| formula | space group | system | experiment | theory | result |
|---|---|---|---|---|---|
| Zr4Ni2Al5 | P2/m | - | - | r²SCAN | avg. Bader charge (Zr) 1.27 e; avg. Bader charge (Ni) -1.62 e; avg. Bader charge (Al) -0.37 e |
| Ca3Cu2Ni(PO4)4 | P21 | - | - | r²SCAN+U | magnetic moment on the nickel atom 1.70 μ_B |
| Ho6PuO12 | R-3 | - | - | Meep, on r²SCAN with the gap of HSE06 | WGP extinction ratio at 248 nm 7.1 dB; optical transmission through the wire-grid polarizer (WGP) at 248 nm 75 % |
| La4IrGe3 | Pmm2 | - | - | r²SCAN | Bader volume averaged over La sites 24.6 Å3; Bader volume averaged over Ir sites 29.6 Å3; Bader volume averaged over Ge sites 27.5 Å3 |
| Na3BeAlSi2O8 | P21212 | p-type carriers | - | r²SCAN + SOC | peak τ-scaled power factor σS²/τ at 300 K 23 ×10¹⁰ W/(m K² s); peak τ-scaled power factor σS²/τ at 600 K 22 ×10¹⁰ W/(m K² s); peak τ-scaled power factor σS²/τ at 900 K 19 ×10¹⁰ W/(m K² s) |
| ordered Hf0.5Zr1.5Ni | Fmm2 | - | - | r²SCAN | DOS at EF with SOC 0.83 per eV per atom; E_coh with spin-orbit coupling 5.63 eV per atom |
| CaAg2F6 | P-1 | (1-10) surface, top layer F, then F, F and CaAg2, from the bulk band edges | - | r²SCAN+rVV10 | surface electron affinity (EA) 6.90 eV |
| ordered ScTe0.75Se0.25 | Cmmm | - | - | WC | calculated VBM–CBM gap 0.00 eV |
| C7H5N3O2 | P-1 | - | - | r²SCAN+rVV10 | electron band mass 2.40 m_e |
| Zr4BiSb | I4mm | - | - | r²SCAN | colour parameter L* 74; redness (a*) 2; CIELAB b* 7; colour coordinate C* (CIELAB) 7 |
| Y2MnSnO6 | R3 | at T = 300 K | - | r²SCAN+U | lattice thermal conductivity (kL) 7.4 W/m·K; isotopically pure κph 7.4 W/m·K; lattice thermal conductivity κL for 100 nm grains 4.5 W/m·K; thermal diffusivity of the lattice 2.9 mm²/s; isochoric volumetric heat capacity 2.53 MJ/(m³ K); heat-capacity-weighted anharmonic phonon linewidth as a percentage of frequency 1.9 |
| InIrSe3 | C2 | - | - | r²SCAN+rVV10 | DOS-weighted average of E − E_VBM over occupied Se 4p states -3.19 eV |
| Pd4AlGe | Pmc21 | - | - | r²SCAN | V/N 14.7 Å³ per atom |
| manganese monouranate | Imma | - | density 7.54 g/cm³ (X-ray density) | r²SCAN+U | energy above the convex hull 17 meV per atom; mass per unit volume 7.57 g/cm^3 |
| RhSn2 | I4/mcm | - | volume 19.25 Å³/atom (diffraction) | MACE-MPA-0 (machine-learned potential) | V/N 20.1 Å³ per atom |
| Ca2Fe2Ge2N | C2/m | - | - | r²SCAN | elastic stiffness constant C11 168 GPa; elastic stiffness constant C12 32.9 GPa; elastic stiffness constant C13 44.4 GPa; elastic stiffness constant C22 128 GPa; elastic stiffness constant C23 69.7 GPa; elastic stiffness constant C33 126 GPa |